Calculated properties

CdZnP2S6 (C2), +1% biaxial strain in the (001) plane | HSE06@PBE | calculated band gap 2.92 eV
Cs2NaTlAs2 (Ibam) | PBE | net magnetic moment 0.00 μB per atom
D023-ZrGa3 (I4/mmm), (100) surface, 4.0 Å film | PBE | work function 3.89 eV
rhombohedral Ca$_{3}$Ni$_{7}$Si$_{2}$ (No. 166) | r2SCAN | density 5.57 g/cm³ | energy above competing phases 21 meV/atom | cohesive energy 4.39 eV/atom | states at Fermi level 0.46 per eV per atom
monoclinic YSeCl (No. 11) | r2SCAN+D4 | formation energy -2.33 eV per atom
Al | r2SCAN | density of states within about 0.2 eV of the Fermi level 0.349 states/eV per atom | mean Fermi velocity 15.40 10⁵ m/s | Drude plasma energy (mean over directions) 12.36 eV | resistivity times mean free path, ρλ (mean over directions) 5.327 10⁻¹⁶ Ω m² [experiment: plasma energy = 12.5 eV (Drude fit to optical data), product of resistivity and mean free path = 7.6 10⁻¹⁶ Ω m² (single crystal, by Fuchs' model, residual resistivity against thickness)]
tetragonal KAlTe$_{2}$ (No. 122) | HSE06 | volume 36.8 Å³ per atom
trigonal InTa$_{2}$S$_{4}$ (No. 156), wavelength: 633, thickness: 10 | r2SCAN+rVV10 | least plasma energy over polarisations 1.96 eV | reflectance at 633 nm 45 % | plasmonic quality −ε1/ε2 at 633 nm 0.05 | lightness L* 65 | redness a* 7 | yellowness b* 11